We ran AM05 on rhombohedral ZrSH2 (R3m) and found that its volume is 11.0 Å³/atom.
We ran PET-OMat-S (machine-learned potential) on MgGeP2 (I-42d) (+3% biaxial strain in the (001) plane) and found that its volume is 22.9 Å³/atom.
We ran r²SCAN on monoclinic Zr2TiNi2Pd2As4 (Pm) and found that its volume is 16.6 Å³/atom.
When monoclinic Cu12Zn6ZrGe5Se24 (C2) is calculated with HSE06, the volume is 22.3 Å³/atom.
We ran HSE06 on tetragonal Sr2Cu2ZnO2S2 (I4/mmm) and found that its volume is 15.9 Å³/atom.
When hexagonal LaAuO2 (P63/mmc) is calculated with r²SCAN, the volume is 19.4 Å³/atom.
We ran SCAN on alpha-bismuth trioxide and found that its volume is 16.5 Å³/atom. As measured, Bi2O3 (P21/c) has a volume of 16.47 Å³/atom (diffraction).
When monoclinic La8Au2Ag (C2/m) is calculated with PET-MAD-S 1.6 (machine-learned potential), the volume is 31.1 Å³/atom.
We ran rSCAN on MoAlB4 (P6/mmm) and found that its volume is 8.5 Å³/atom.
We ran r²SCAN on monoclinic Cu2Mg9Zn14Te24 (Pm) and found that its volume is 29.6 Å³/atom.
When Ag2PS3 (Imm2) is calculated with r²SCAN, the volume is 21.4 Å³/atom. Experiment gives Ag2PS3 (P212121) a volume of 20.21 Å³/atom (diffraction).
When orthorhombic HfGa3 (Fmmm) is calculated with r²SCAN, the volume is 16.8 Å³/atom. In the lab, HfGa3 (I4/mmm) shows a volume of 17.01 Å³/atom (diffraction).